Simulation summary

Sc3InB [Pm-3m], on the lattice of Sc3InN by PET-OMat-S (machine-learned potential) (remark: without LO-TO splitting) → top optical phonon 505 cm-1
L12 YPt3 [Pm-3m] by PBEsol (remark: without LO-TO splitting) → top optical phonon 204 cm-1
IrNaS6Sn2 [C2/m, monoclinic] by PBE → density 4.29 g/cm³, cohesive energy 3.93 eV/atom
KNb5O8 [P4/m, tetragonal] by r2SCAN → density 5.86 g/cm³, cohesive energy 6.54 eV/atom, states at Fermi level 0.21 per eV per atom
Heusler Ag2LiSn [Fm-3m, cubic] by r2SCAN → lowest optical phonon at the zone centre (negative if imaginary) 82.72 cm⁻¹
SnTe2Zn, atomically thin sheet, 180°-twisted bilayer with Te in the hollow position by PBE+D3(BJ) → binding energy of the two layers 0.356 J/m²
NiPo2 [P-3m1, trigonal] by r2SCAN → net moment 0.00 μB/atom
LiPd [P-6m2] by r2SCAN → volume 13.7 Å³/atom; vs observed: volume = 13.70 Å³/atom (diffraction)
SnTe5Zn [I-4, tetragonal] by r2SCAN+rVV10 → calculated band gap 0.93 eV
CsKF2 [P4/mmm], (110) surface, 8.8 Å film by HSE06@PBE → surface ionization energy 6.91 eV
AsCMg3 [Pm-3m, cubic] by r2SCAN → volume 16.2 Å³/atom
MgSe2Zn [P3m1, trigonal] by rSCAN → hole mass (harmonic mean over directions) 0.406 m_e
Fr2ZrCdPo4 [C2] by r2SCAN+rVV10 → density 6.74 g/cm³, energy above competing phases 14 meV/atom
Cu2Si2Sr [I4/mmm, tetragonal] by PBEsol → density 5.330 g/cm³, mean distance to the nearest neighbour 2.564 Å, lattice constant a 4.144 Å, lattice constant c 9.831 Å, mean distance from the Cu site to its 4 nearest neighbours 2.411 Å; vs observed: a = 4.2, c = 10 Å (ThCr2Si2 type)
B6Cr4O15 [R3, rhombohedral] by r2SCAN+U → largest atomic moment 2.39 μB, magnetisation 0.00 T, lead of parallel spins over the best other order -32 meV per magnetic atom
Na2Fe3Ni9As7 [P-6], double counting: fixed, kelvin: 600 by PBEsol+DMFT at 600 K with a fixed double counting → magnetic ions' share of the states at the poorer edge of the gap by DMFT, taken as 0 if there is no gap or a wide band sets it 0.0 %